tetragonal NiAu3 [#123]
functional: DFT (r2SCAN)
colour CIELAB (L*): 84
colour CIELAB (a*): 1
colour CIELAB (b*): 5
colour CIELAB (C*): 6

triclinic KLi3GeO4 [#2]
functional: DFT (r2SCAN)
strongest infrared line: 705 cm-1
strongest infrared line's intensity: 362 km/mol
total infrared intensity: 4055 km/mol
highest polar longitudinal frequency: 809 cm-1

orthorhombic PtAu5 [#65]
functional: DFT (r2SCAN)
mean Bader charge (Pt): -0.10 e
mean Bader charge (Au): 0.02 e

tetragonal Pu4Sn3O4 [#139]
functional: DFT (r2SCAN)
energy of formation: -2.28 eV/atom

HgHfCl6 [R-3]
functional: r2SCAN+rVV10
volume: 24.8 Å³/atom

rhombohedral Ba3Be3As2PH3 [#146]
functional: PET-OMAD-S (machine-learned potential)
bulk modulus: 57 GPa

MgRhGe2 [Cmcm]
functional: DFT (r2SCAN)
elastic constant (C44): 44.7 GPa
elastic constant (C55): 82.9 GPa
elastic constant (C66): 39.9 GPa

rhombohedral RaAm(CO3)2F [#166]
functional: DFT (r2SCAN)
field gradient Vzz (F): 1.56 ×10²¹ V/m²
field gradient's asymmetry (F): 0.24

YSi3N5 [P212121], Si on N's site, site 4a at 0.18 0.7 0.7
functional: r2SCAN with HSE06 band edges
remark: further charges may be stable
unpaired electrons (charge +3): 0.00
unpaired electrons (charge +2): 1
unpaired electrons (charge +1): 0.00
unpaired electrons (charge -1): 0.00

monoclinic barium gallate (BaGa2O4) [#9], at a temperature of 300 K
functional: DFT (r2SCAN)
frequency below which heat is carried in 100 nm grains (50%): 49 cm-1
frequency below which heat is carried in 100 nm grains (90%): 209 cm-1

rhombohedral K2Ca(CO3)2 [#166]
functional: DFT (r2SCAN)
remark: without LO-TO splitting
top optical phonon: 1432 cm-1
observed: highest zone-centre phonon 1401 cm⁻¹ (Raman spectroscopy)

Y2.5Lu2.5Ge3 [#193], random-alloy phase
functional: DFT (r2SCAN)
mixing energy: 7.1 meV/atom
interaction parameter: 0.045 eV per shared site
density: 7.60 g/cm³
volume above Vegard's law: 0.1 %

monoclinic C11H16NO5P [#4]
functional: r2SCAN+rVV10
energy above hull: 134 meV/atom
cohesive energy: 4.75 eV/atom
density: 1.46 g/cm³

monoclinic Sr2CuF7 [#15]
functional: DFT (r2SCAN)
energy above hull: 77 meV/atom
cohesive energy: 4.50 eV/atom
density: 4.08 g/cm³

cubic BaLa2O4 [#227]
functional: hybrid DFT (HSE06)
lattice thermal conductivity in its best direction at 300 K by the Boltzmann equation in HSE06: 7.00 W/(m K)

trigonal Y2ScN3 [#164], Mg_Sc, growth conditions giving the lowest defect formation energy
functional: r2SCAN with HSE06 band edges
formation energy with Fermi level in mid gap: 1.05 eV

monoclinic AuAt [#12]
functional: r2SCAN+rVV10
hole density of states mass: 0.79 m_e
effective density of valence states at 300 K: 1.8e+19 per cm³
distance to the next valence band: 1.16 eV

rhombohedral Ra3Y4O9 [#155]
functional: DFT (r2SCAN)
shear modulus: 53 GPa
Young's modulus: 136 GPa

monoclinic Li2FeO3 [#12]
functional: hybrid DFT (HSE06)
theoretical band gap: 2.26 eV

Ni3Rh4 [Immm]
functional: DFT (r2SCAN)
net moment: 0.85 μB/atom

hexagonal YZnGe [#194]
functional: DFT (r2SCAN)
phonon energy below which half of the resistivity at 77 K lies: 14 meV

tetragonal Ag2HgSiS4 [#121]
functional: DFT (r2SCAN)
shear modulus: 16.6 GPa
Young's modulus: 45.7 GPa
Poisson ratio: 0.38
density: 5.30 g/cm³
hydrostatic bulk modulus: 62.8 GPa
universal anisotropy index: 0.52

orthorhombic ZrCoGa2 [#63]
functional: DFT (r2SCAN)
nearest neighbours (Co–Ga): 2.42 Å
nearest neighbours (Zr–Co): 2.67 Å

Ca5Sn2As6 [Pbam], Al on Sn's site, in the growth that favours it most
functional: r2SCAN+rVV10 with HSE06 band edges
formation energy with Fermi level at valence band top (charge 0): 0.30 eV
formation energy with Fermi level at valence band top (charge -1): 0.31 eV